Computed values

Crystal  Space group  Case  observed  Method  Theoretical band gap Eg [eV]
Pd3Zn  P63/mmc  -  -  DFT-r2SCAN  0.00
rhombohedral TiSe2  R-3m  -  TiSe2 (1T, normal state (1x1x1), P-3m1): band gap 0.08 eV (300 K, ARPES)  DFT-HSE06  0.00
C7H7LiO4  P21/c  -  -  DFT-HSE06  4.26
cubic MnGa4  Im-3m  (111) biaxial strain, ε = +2%  unstrained MnGa4 (Im-3m): band gap 0 eV (a metal, no gap)  DFT-HSE06  0.00
monoclinic ordered Sn0.25Si0.25Ge0.5  C2/m  -  -  HISS  0.83
tetragonal Rb2Hg6S7  P4_2nm  -  Rb2Hg6S7 (phase not stated): band gap 1.55 eV  DFT-HSE06  1.52
Zn2SnGeN4  I-4  -  -  DFT-r2SCAN  1.16
trigonal AlSiP  P3m1  [0001] axis strained by -4.5%, remaining dimensions unchanged  -  GW (G0W0@r2SCAN)  1.48
monoclinic KMgInP2  C2/m  -  -  r2SCAN+rVV10  1.44
monoclinic Li4CrF6  P2_1/c  -  -  DFT-HSE06  4.55
monoclinic SrNiCo2F8  P2/m  -  -  DFT-HSE06  5.16
Hf2NbSe2Te4  P3m1  +4.5% biaxial strain in the (0001) plane  -  HSE06+D3(BJ)  0.00